Computed values

HSE06 with spin–orbit coupling gives negative charge carriers (e⁻) in tetragonal CoMg2H5 a S (900 K, doping 1e+18 cm⁻³) of -660 uV/K, a S (900 K, doping 1e+19 cm⁻³) of -464 uV/K, a S (900 K, doping 1e+20 cm⁻³) of -270 uV/K and a S (900 K, doping 1e+21 cm⁻³) of -106 uV/K. r²SCAN+rVV10 gives C16H18N4Na2O12V2 (P-1) an elastic stiffness constant C45 of 4.1 GPa, an elastic stiffness constant C46 of -1.7 GPa and an elastic stiffness constant C56 of 1.7 GPa. DFT-PBEsol gives CuCeOS (P4/nmm, No. 129) a density of states N(E) averaged over approximately E_F ± 0.2 eV of 1.542 states/eV per atom, a spin polarization near E_F of 95.00 % and a highest spin magnetic moment among all atomic sites of 0.776 μ_B. HSE06 with spin–orbit coupling gives negative charge carriers (e⁻) in Mg3TeO6 (R-3, No. 148) a S (900 K, doping 1e+18 cm⁻³) of -530 uV/K, a S (900 K, doping 1e+19 cm⁻³) of -333 uV/K and a S (900 K, doping 1e+20 cm⁻³) of -152 uV/K. DFT-r2SCAN gives W4Sr7O19 (C2/m, No. 12) (remark: has imaginary modes) an optical permittivity ε_opt of 4.24, a n of 2.06, a Δn of 0.082, a reflectivity below the band gap of 0.120, a high-frequency polarizability α_∞ of 49.3 Å³ per formula unit and a highest polar longitudinal optical phonon frequency of 888 1/cm. DFT-r2SCAN predicts that the In–Ta antisite pair in TaInSr2O6 (C2/m, No. 12) (charge: 0) has a close anti-site pair energy of 1.05 eV. OFR2 predicts that SnMg3STe2Se (Cm, No. 8) has a reciprocal of the direction-averaged inverse hole effective mass of 0.421 m₀ and a median energy of optical transitions of 3.753 eV. DFT-r2SCAN gives PtPd2Y (P4/mmm, No. 123) an ε_1 at 633 nm of 19 and an imaginary permittivity ε″ at 633 nm of 18. DFT-r2SCAN predicts that Al2Y11Ge8 (I4/mmm, No. 139) has a compression modulus of 76 GPa. r²SCAN with HSE06's shift predicts that amorphous (HfO2)0.75(Al2O3)0.219(Ta2O5)0.031 (remark: a learned potential made the glass) has a calculated Tauc optical gap of 5.311 eV and an index of refraction at 633 nm of 1.993. r²SCAN+D3(BJ) gives CuF3 (C2/m, No. 12) (remark: doubtful) a c of 4.741 Å. r²SCAN+U predicts that PuBe2TlF8 (P-1, No. 2) has an energy above the convex hull of 67 meV atom⁻¹ and a ρ_calc of 5.84 g/cm3. DFT-r2SCAN predicts that AlNi2Y2 (C2/c, No. 15) (remark: metallic, and in good metals electrons carry most of the heat) has a ratio of bulk modulus to shear modulus of 2.62, a P-wave velocity V_P of 4.99 km s⁻¹, a transverse speed of sound of 2.51 km s⁻¹, a v_m of 2.81 km s⁻¹, a characteristic Debye temperature Θ of 316 K and a minimum lattice thermal conductivity κ_min of 0.79 W/m·K. r²SCAN+U shifted to the HSE06 gap predicts that NpMnZn2O6 (R-3, No. 148) has a static refractive index n(0) of 2.55, an optical permittivity ε_opt of 6.48, an index of refraction at 589 nm of 3.08, a static electronic birefringence of 0.174, an optical anisotropy Δn (589 nm) of 0.843 and an optical absorption edge at 1 μm⁻¹ (direct transitions only) of 1.79 eV. r²SCAN+U gives CrVO4 (P21) a ΔE_f of -2.33 eV atom⁻¹. DFT-r2SCAN gives a (0001) slab of Ti7Ga4O16 (R-3m, No. 166) a work function φ of 4.74 eV. DFT-r2SCAN gives Ag2Ti2C (R-3m, No. 166) (remark: doubtful) an intrinsic resistivity at 300 K of 49.3 μΩ·cm. DFT-r2SCAN gives Al2ZnAu4Sr (R-3m, No. 166) a volume-specific absorption cross-section σ_abs/V of a small sphere in H₂O (400–700 nm) of 18 μm²/μm³ and a volume-specific absorption cross-section σ_abs/V of a small sphere in H₂O (700–1350 nm) of 2.5 μm²/μm³. DFT-PBEsol predicts that inverse perovskite InLa3N (+4.5% isotropic strain within the (001) plane) has a lowest Γ-point phonon frequency excluding acoustic modes (imaginary reported as negative) of 67.14 1/cm. r²SCAN and r²SCAN+rVV10 predicts that WMo2S6 (P3m1) has a max. EO coefficient r_ij of 0.16 pm/V, a (n³r)_max of 7.76 pm/V and a maximum electro-optic figure of merit n³r/ε (ε along the field) of 0.66 pm/V. DFT-r2SCAN predicts that BeIr3RuSi2 (Pnma, No. 62) has a ΔE_f of -0.64 eV atom⁻¹. DFT-r2SCAN gives ordered Sc2Se0.5S2.5 (C2/m, No. 12) a highest lattice vibrational frequency of 426 1/cm, a maximum ω_LO(Γ) of 426 1/cm, a ⟨ω_ph⟩ of 212 1/cm, a T_D derived from the average phonon frequency of 406 K, a widest gap in the phonon density of states of 0 1/cm and a ZPE of 39.4 meV atom⁻¹. r²SCAN+D3 predicts that tetragonal TbPO4 has a volume of 12.0 Å³ per atom. Experimentally, it has a volume of 12.18 Å³/atom (diffraction). DFT-r2SCAN predicts that chalcopyrite GaCuSe2 has a lattice contribution to the thermal conductivity at 300 K, maximized over direction (Boltzmann equation, r2SCAN functional) of 8.73 W/m·K.